Simulation summary

Formula, Space group, Method, Sommerfeld coefficient γ in r2SCAN [mJ/(mol K²)], expt.
orthorhombic Pd1 Te2, No. 58, r2SCAN with the coupling to phonons, 5.06, "Pd1 Te2 (P-3m1): Sommerfeld coefficient 6 mJ/(mol K²) (from 0.4 to 3 K, from the normal state's heat capacity, on a single crystal)"